First-principles data

| Crystal | Space group | System | Method | Remark | Result | experimental value |
|---|---|---|---|---|---|---|
| rhombohedral LaScSbTe | R3m, rhombohedral | - | rev-vdW-DF2 | - | density of states N(E) averaged over approximately E$_{F}$ ± 0.2 eV 0.475 states/eV per atom; average Fermi velocity 5.466 10⁵ m/s | - |
| Y5SbAs4 | Immm | on the lattice of Sc5SbAs4 | LDA | - | density of states N(E) averaged over approximately E$_{F}$ ± 0.2 eV 0.142 states/eV per atom | - |
| rhombohedral MnIn$_{2}$SnO$_{6}$ | R3, rhombohedral | - | PBEsol | - | density of states N(E) averaged over approximately E$_{F}$ ± 0.2 eV 0.243 states/eV per atom; spin polarisation in the vicinity of the Fermi level 94.23 %; maximum spin magnetic moment on a single atom 4.355 μ_B | - |
| monoclinic Ag$_{3}$Cu$_{5}$ | P2/m, monoclinic | (001) in-plane biaxial strain of +1.5% | HSE06 | doubtful: the k-mesh, or the interpolation on it, may be too coarse | density of states N(E) averaged over approximately E$_{F}$ ± 0.2 eV 0.216 states/eV per atom | - |
| NpCuSbO | P4/nmm | +1.8% shear strain between [110] and [001] | r2SCAN | - | density of states N(E) averaged over approximately E$_{F}$ ± 0.2 eV 0.742 states/eV per atom; spin polarisation in the vicinity of the Fermi level 74.34 %; maximum spin magnetic moment on a single atom 3.468 μ_B | - |
| HfZrCoAs | - | (100) surface slab, film thickness ~10 Å, plane indexed on the ordered lattice | HSE06 | - | density of states N(E) averaged over approximately E$_{F}$ ± 0.2 eV 0.517 states/eV per atom | - |
| tetragonal HfZrIr$_{2}$Co$_{2}$Pb$_{2}$ | P-4m2, tetragonal | - | r2SCAN | doubtful: it relaxed to a cell whose proportions differ from the given one's by over 8% | density of states N(E) averaged over approximately E$_{F}$ ± 0.2 eV 0.089 states/eV per atom; spin polarisation in the vicinity of the Fermi level 98.37 %; VRH shear modulus G 51.86 GPa; modulus of elasticity (Hill average) 141.1 GPa; single-crystal elastic constant C11 256.4 GPa; single-crystal elastic constant C12 99.80 GPa | - |
| tetragonal TaCu$_{2}$Al | P4/mmm, tetragonal | (110) slab, d$_{slab}$ = 10.1 Å | PBEsol | - | density of states N(E) averaged over approximately E$_{F}$ ± 0.2 eV 0.612 states/eV per atom | - |
| monoclinic VSn$_{2}$Se$_{4}$Te$_{2}$ | C2/m, monoclinic | fixed VPt$_{2}$Se$_{4}$Te$_{2}$ cell | LDA | - | density of states N(E) averaged over approximately E$_{F}$ ± 0.2 eV 0.657 states/eV per atom; spin polarisation in the vicinity of the Fermi level 1.67 %; maximum spin magnetic moment on a single atom 0.609 μ_B | - |
| Li3In | I4/mmm | on the lattice of Pd3In | HSE06 | - | density of states N(E) averaged over approximately E$_{F}$ ± 0.2 eV 0.313 states/eV per atom; average Fermi velocity 9.949 10⁵ m/s; single-crystal elastic constant C11 38.44 GPa; single-crystal elastic constant C12 45.51 GPa; single-crystal elastic constant C13 43.95 GPa; single-crystal elastic constant C33 34.89 GPa | - |
| hexagonal Zr$_{5}$Zn | P-62m, hexagonal | +0.75% [1-100]/[11-20] shear strain | HSE06 | - | density of states N(E) averaged over approximately E$_{F}$ ± 0.2 eV 0.540 states/eV per atom; strain energy per atom 0.212 meV atom⁻¹; shear stress 0.415 GPa | - |
| orthorhombic RuWO$_{5}$ | Pmma, orthorhombic | (110) slab, d$_{slab}$ = 4.0 Å | r2SCAN | - | density of states N(E) averaged over approximately E$_{F}$ ± 0.2 eV 0.327 states/eV per atom | - |
| hexagonal Ti$_{4}$GaC$_{2}$P | P-6m2, hexagonal | - | OFR2 | - | density of states N(E) averaged over approximately E$_{F}$ ± 0.2 eV 0.496 states/eV per atom | - |
| TaCo2Ni | - | (0001) film, about 12 Å thick (on the ordered crystal's own axes), with Ir for the outermost Co | PBEsol | - | density of states N(E) averaged over approximately E$_{F}$ ± 0.2 eV 0.923 states/eV per atom; spin polarisation in the vicinity of the Fermi level -6.74 %; maximum spin magnetic moment on a single atom 0.266 μ_B | - |
| tetragonal Ta$_{3}$PdIr$_{2}$ | P4/mmm, tetragonal | - | rVV10 | - | density of states N(E) averaged over approximately E$_{F}$ ± 0.2 eV 0.740 states/eV per atom | - |
| TiNi2Zn | P4/mmm | - | BEEF-vdW | - | density of states N(E) averaged over approximately E$_{F}$ ± 0.2 eV 0.847 states/eV per atom; average Fermi velocity 3.048 10⁵ m/s | - |
| orthorhombic YCoSn | Pnma, orthorhombic | (100) slab, d$_{slab}$ = 7.2 Å | r2SCAN | - | density of states N(E) averaged over approximately E$_{F}$ ± 0.2 eV 0.534 states/eV per atom | - |
| NdTe3 | Cmcm | - | BEEF-vdW | - | density of states N(E) averaged over approximately E$_{F}$ ± 0.2 eV 0.811 states/eV per atom; spin polarisation in the vicinity of the Fermi level 59.50 %; maximum spin magnetic moment on a single atom 3.070 μ_B | - |
| A15 Cr$_{3}$Os | - | - | GAM | doubtful: the average over energy may be far from the value at the Fermi level itself, and can even change the other way | density of states N(E) averaged over approximately E$_{F}$ ± 0.2 eV 1.399 states/eV per atom | - |
| orthorhombic SrCaAu$_{2}$Zn | Imm2, orthorhombic | uniaxial strain ε = -1% along [001] | HSE06 | - | density of states N(E) averaged over approximately E$_{F}$ ± 0.2 eV 0.376 states/eV per atom; strain energy per atom 0.565 meV atom⁻¹; uniaxial stress (tension positive) -0.644 GPa | - |
| cubic HfPd$_{4}$Zn | F-43m, cubic | - | OFR2 | - | density of states N(E) averaged over approximately E$_{F}$ ± 0.2 eV 0.569 states/eV per atom | - |
| hexagonal La$_{6}$ZnBi$_{2}$ | P-62m, hexagonal | (10-10) slab, d$_{slab}$ = 22.4 Å | r2SCAN | - | density of states N(E) averaged over approximately E$_{F}$ ± 0.2 eV 1.449 states/eV per atom | - |
| Ni | - | - | r2SCAN | - | density of states N(E) averaged over approximately E$_{F}$ ± 0.2 eV 1.308 states/eV per atom; average Fermi velocity 3.362 10⁵ m/s; spin polarisation in the vicinity of the Fermi level -78.16 %; VRH shear modulus G 107.0 GPa; modulus of elasticity (Hill average) 276.4 GPa; single-crystal elastic constant C11 310.4 GPa | shear modulus 79 GPa (fcc, polycrystal), Young's modulus 207 GPa (bulk), C11 261.2 GPa (0 K) |
| orthorhombic Pd$_{2}$Ni$_{3}$GeSi$_{3}$ | Amm2, orthorhombic | (010) slab, d$_{slab}$ = 21.5 Å | HSEsol | - | density of states N(E) averaged over approximately E$_{F}$ ± 0.2 eV 0.311 states/eV per atom | - |